Computed values

| Formula | Symmetry | Case | Functional | Remark | Atomic volume [Å3/atom] | lab value |
|---|---|---|---|---|---|---|
| CsRbLi$_2$Hg$_2$Se$_4$ | Cmm2 | - | AM05 | - | 28.4 | - |
| HgCdSnSe$_4$ | I$\bar{4}$ | - | r2SCAN+rVV10 | - | 28.2 | - |
| PdAuCuSn | P$\bar{1}$ | - | PET-MAD-S 1.6 (machine-learned potential) | - | 16.4 | - |
| LiSmTe$_2$ | R$\bar{3}$m | - | DFT-PBEsol | - | 28.6 | - |
| TbYCuInC | Pmmm | (1,1) superlattice | DFT-PBEsol | - | 19.0 | - |
| Kr | Fm$\bar{3}$m | P = 2 GPa | HSE06+D3 | - | 38.0 | - |
| CuInSSe | I2$_1$2$_1$2$_1$ | - | CHGNet 0.3.0 (machine-learned potential) | - | 23.5 | - |
| FeCo$_3$Al$_2$ | P$\bar{3}$m1 | - | r2SCAN+rVV10 | - | 11.2 | - |
| La7RuBr12 | R-3 | - | r2SCAN+rVV10 | - | 34.6 | - |
| full-Heusler Co$_2$MnSn | - | - | BEEF-vdW | - | 13.6 | volume 13.57 Å³/atom (diffraction) |
| La3Co3Cu | Cmcm | - | DFT-r2SCAN | - | 20.9 | - |
| Mo$_3$C$_2$H | P6$_3$/mmc | - | DFT-PBEsol | - | 9.7 | - |
| GaVSe$_4$ | P2$_1$2$_1$2 | - | DFT-r2SCAN | doubtful | 21.0 | - |
| Mg$_2$MoO$_5$ | I4/mmm | - | DFT-r2SCAN | - | 14.5 | - |
| InAsTe$_3$ | P2$_1$/m | - | DFT-HSE06 | - | 31.1 | - |
| Th$_3$Ni$_2$B$_2$C$_3$ | I4/mmm | - | DFT-r2SCAN | - | 14.4 | - |
| Fe$_3$GePo$_2$ | P6$_3$/mmc | - | DFT-r2SCAN | - | 21.1 | - |
| K$_2$CaPaS$_4$ | P2/m | - | r2SCAN+rVV10 | - | 26.6 | - |
| BaNi$_2$F$_6$ | P$\bar{3}$1m | - | DFT-r2SCAN | - | 15.1 | - |
| GaSCl | Amm2 | - | rev-vdW-DF2 | - | 26.0 | - |
| Ti$_2$Ru$_6$B | Fm$\bar{3}$m | - | DFT-PBEsol | - | 13.2 | - |
| C$_{16}$H$_8$F$_8$I$_4$S$_2$ | P$\bar{1}$ | - | r2SCAN+rVV10 | - | 14.3 | volume 15.08 Å³/atom (293 K, diffraction) |
| Co4Ga3Al | R-3m | at 1.5 GPa | HSEsol | - | 11.0 | - |
| double perovskite Sr2AlTaO6 | Fm-3m | -1% uniaxial strain along [110] | DFT-PBEsol | - | 11.7 | - |